orthorhombic tungsten telluride by r2SCAN-L => net magnetization 0.0 μB/atom
IrTe<sub>7</sub>Br<sub>7</sub> (space group P-1) by r2SCAN+rVV10 => hull distance 4 meV/atom, E<sub>coh</sub> 2.71 eV per atom, density ρ 5.83 g/cm^3, formation enthalpy with spin-orbit coupling -0.330 eV per atom
Sr<sub>2</sub>GaGeP (space group P2<sub>1</sub>/m) by Boltzmann equation in r2SCAN => off-diagonal share of the lattice thermal conductivity at 300 K from r2SCAN Boltzmann transport 4.33 %, lattice thermal conductivity anisotropy ratio κ<sub>max</sub>/κ<sub>min</sub> at 300 K (BTE, r2SCAN) 3.20, lowest principal lattice thermal conductivity at 300 K from the phonon Boltzmann equation with r2SCAN force constants 1.33 W/(m K), average phonon linewidth-to-frequency ratio at 300 K from the Boltzmann transport equation with r2SCAN 1.64 %, isotropic average of the lattice thermal conductivity tensor at 300 K (Boltzmann transport, r2SCAN meta-GGA) 2.36 W/(m K)
NbFeSb (space group F-43m) by HSE06, corrected for spin-orbit coupling => calculated E<sub>g</sub> 1.2 eV [lab value: band gap 0.51 eV (at an unstated temperature, from high-temperature transport measurements)]